DFT results

* AlIrSc in Pnma, no. 62: r2SCAN mass per unit volume 8.58 g cm⁻³, decomposition energy (negative if stable) 21 meV per atom, cohesive energy per atom 5.95 eV atom⁻¹, density of states at the Fermi energy 0.54 per eV per atom
* Ni5Al3 in Cmmm: r2SCAN rms Fermi velocity 3.90 10⁵ m/s
* rock-salt NbC in Fm-3m, +0.8% biaxial strain in the (001) plane: revPBE volume per atom 11.5 Å^3/atom; vs measured: unstrained NbC (Fm-3m): volume = 11.16 Å³/atom (diffraction)
* Ni2CuSi in Fm-3m, no. 225, lattice fixed to that of LiNi2Si: LDA (VWN) density of states within about 0.2 eV of the Fermi energy 0.490 states/eV per atom, mean carrier speed at the Fermi energy 6.305 10⁵ m/s, highest spin moment of any atom 0.000 μ_B
* TiTaNbAl5 in P4/mmm: r2SCAN volume per atom 16.1 Å^3/atom
* TaVCO in P-6m2, no. 187, lattice fixed to that of VTaCN: RPBE magnetization M 0.05 Bohr magnetons per atom
* MoZrTiN3 in I4mm: PBEsol density of states within about 0.2 eV of the Fermi energy 0.496 states/eV per atom
* Tc3B4C in P-6m2, no. 187: LDA inverse absorption coefficient α⁻¹ at 30.4 nm from time-dependent density functional theory 21.4 nm, inverse absorption coefficient α⁻¹ at 58.4 nm from time-dependent density functional theory 5.2 nm, R(30.4 nm) from TDDFT 0.65 %, R(58.4 nm) from TDDFT 39.6 %
* Pb2PaO4Cl in P4/mmm: HSE06 computed Eg^dir 3.45 eV
* BeBaSiO4 in P63, no. 173: r2SCAN ΔHf -3.19 eV atom⁻¹
* PtCo2CaO6 in C2, no. 5: r2SCAN ΔHf -1.55 eV atom⁻¹
* MgKSb in P4/nmm, no. 129: HSE06 computed band gap 1.87 eV
* AlCaCsTe3 in Cmcm, no. 63: r2SCAN+rVV10 magnetization M 0.00 Bohr magnetons per atom
* HgLu2S4 in Fd-3m, no. 227: r2SCAN mass per unit volume 6.63 g cm⁻³, decomposition energy (negative if stable) -5 meV per atom, cohesive energy per atom 4.73 eV atom⁻¹
* GaFeMn2C in C2/m, no. 12: r2SCAN ΔHf -0.11 eV atom⁻¹
* AlB2-type TiB2 in P6/mmm, no. 191: MACE-MPA-0 (machine-learned potential) volume per atom 8.5 Å^3/atom; vs measured: volume = 8.55 Å³/atom (diffraction)